DFT results

formula & space group & system & measured & method & remark & result \\
\hline
Ca2Pd2Zn & Immm & - & - & the RPA on formation and cohesion (on PBEsol's orbitals) & - & atomisation energy per atom within the random phase approximation (RPA) 2.91 eV per atom; E_f (RPA) -0.67 eV per atom \\
Na2O6Sr2 & I213 & - & - & HSE06 & - & calculated min. direct gap 5.20 eV \\
clausthalite (lead(II) selenide) & - & +3.6% uniaxial strain along [001], other dimensions held & unstrained PbSe (Fm-3m): electron mass = 0.07 m_e (300 K) & PBEsol & doubtful: the gap is so narrow that the bands may be inverted & electron effective mass 0.11 m₀ \\
CdHg2 & P6222 & - & - & r2SCAN & - & density 11.98 g/cc; cohesive energy (E_coh) 0.64 eV per atom; D(E_F) 0.31 per eV per atom \\
Ge3Na2O6 & R-3 & - & - & r2SCAN & - & volume 11.8 Å3/atom \\
Sc2FeAl & Fm-3m & - & - & r2SCAN & - & enthalpy of formation -0.20 eV per atom \\
half-Heusler titanium cobalt antimonide & F-43m & +2.4% biaxial strain in the (001) plane & - & PBEsol & - & volume 17.0 Å3/atom \\
hexagonal vanadium disilicide & - & - & volume = 12.82 Å³/atom (diffraction) & PET-OMAD-S (machine-learned potential) & - & volume 12.4 Å3/atom \\
ordered Ga0.5Sc0.5BN2 & Cm & - & - & PBEsol & - & calculated VBM–CBM gap 1.97 eV \\
Au2NaSb & Fm-3m & - & - & PBEsol & - & lowest zone-center optical phonon frequency (negative if imaginary) 44.56 1/cm \\
CaGeN2 & Pna21 & - & - & a learned potential, quasi-harmonic to first order, on a structure that the potential relaxed and DFT didn't & - & α_L (directional avg., 300 K, ML potential) 7.1 ppm/°C; mean α_L (ML potential, 300–1000 K) 8.4 ppm/°C; thermodynamic Grüneisen parameter at 300 K computed with a machine-learned interatomic potential 0.77; α_V K_T (300 K, ML potential) 1.75 MPa/K; axial thermal expansivity along a at T = 300 K using a machine-learned force field 11.6 ppm/°C; coefficient of thermal expansion in the b direction at 300 K calculated with a machine learning interatomic potential -2.9 ppm/°C \\
InS (indium monosulfide) & P42/m & element: In & InS (Pnnm): highest zone-centre phonon = 317.6 cm⁻¹ (single crystal, 300 K, Raman scattering) & PBEsol, harmonic & - & lowest q = 0 optical phonon frequency ω calculated with PBEsol (imaginary frequencies given as negative) 33 1/cm; GGA-PBEsol frequency of the top Gamma-point phonon excluding the LO shift 331 1/cm; PBEsol frequency of the softest cell-doubling mode (negative values denote imaginary modes) 12 1/cm; largest imaginary phonon frequency from PBEsol (shown as negative, 0 if none) 0 1/cm; maximum lattice vibrational frequency at the PBEsol level 342 1/cm; ⟨ω_ph⟩ from PBEsol 167 1/cm \\
NaSnBr3 & P63 & - & - & r²SCAN+rVV10 & - & magnetic moment per atom 0.00 Bohr magnetons per atom \\
Ag2S4TiZn & I-4 & - & - & r2SCAN & - & electronic part of the relative permittivity (ε_el) 7.63 \\
Mo2Se8TaW & Pmm2 & - & - & PBE & doubtful: it includes the strain energy of another functional's geometry & enthalpy of formation -0.66 eV per atom \\
YPtSb (yttrium platinum antimonide) & F-43m & at 0.5 GPa & YPtSb (F-43m) at ambient pressure: band gap = 0.16 eV (high-temperature resistivity) & HSE06@PBE & - & calculated VBM–CBM gap 0.75 eV \\
HfNRu & P3m1 & - & - & PBE & - & average DOS within approximately ±0.2 eV of the Fermi level 0.672 states/eV per atom; mean carrier speed at the Fermi energy 3.715 10⁵ m/s \\
ordered Cs0.5Li0.5PO3 & P1 & - & Cs0.5Li0.5PO3 (Fdd2): volume = 15.19 Å³/atom (296 K, diffraction) & r2SCAN & - & volume 15.8 Å3/atom \\
Li-doped ZnO (10^15.5 cm⁻³) grown at 1050 °C with an anion share of 1 & - & - & - & HSE (33% exact exchange) with charged-cell correction & - & acceptor ionization energy 0.499 eV \\
BN & F-43m & at 8 GPa & BN (cubic, F-43m) at ambient pressure: hole mobility = 500 cm²/(V s) (300 K); BN (zincblende, F-43m): electron mobility = 200 cm²/(V s) (n-type, highest achieved, donor density 6e16 cm-3) & PBEsol on HSE06 bands with spin–orbit coupling & - & spherically averaged electron mobility μ_n (300 K) 1324 cm² V⁻¹ s⁻¹; directionally averaged hole mobility at 300 K 397.8 cm² V⁻¹ s⁻¹ \\
Ag (elemental silver) & Fm-3m & - & resistivity = 1.59 μΩ cm (DC) & PBEsol & - & room-temperature resistivity 1.6 uOhm cm \\
AuInS2 & I-42d & - & - & r2SCAN & - & calculated VBM–CBM gap 0.00 eV \\
wurtzite cadmium(II) sulfide & - & at 6 GPa & CdS (wurtzite, P63mc) at ambient pressure: hole mass = 0.8 m_e & TASK & - & directional harmonic mean hole mass ⟨1/m_h*⟩⁻¹ 0.471 m₀ \\
BLiO6Si2 & P1 & - & - & r2SCAN & - & density 2.66 g/cc \\
BrGaSe & P21/c & - & - & r²SCAN+rVV10 & - & magnetic moment per atom 0.00 Bohr magnetons per atom \\
NNaPd & P4/mmm & - & - & r²SCAN+rVV10 & - & density 5.12 g/cc; cohesive energy (E_coh) 3.28 eV per atom; D(E_F) 0.374 per eV per atom \\
O6SnTiZn2 & R3 & - & - & r²SCAN+rVV10 & - & volume 10.7 Å3/atom \\
GeO4Rb2Zn & Pc & - & - & GW (G0W0 from r²SCAN) & - & calculated VBM–CBM gap 5.74 eV \\
CuLi2Se4Ta & P-42m & - & - & r²SCAN+rVV10 & - & magnetic moment per atom 0.00 Bohr magnetons per atom \\
wurtzite GaP & P63mc & - & GaP (P63mc): band gap = 2.19 eV (nanostructure, film, 10 K, photoluminescence excitation) & PBEsol & - & calculated VBM–CBM gap 1.29 eV \\
KNaO & Pnma & - & - & r2SCAN & - & calculated VBM–CBM gap 3.29 eV \\
PtGeS & P213 & - & - & r²SCAN, of the electrons alone & - & refractive index n 4.093; optical birefringence 0.000 \\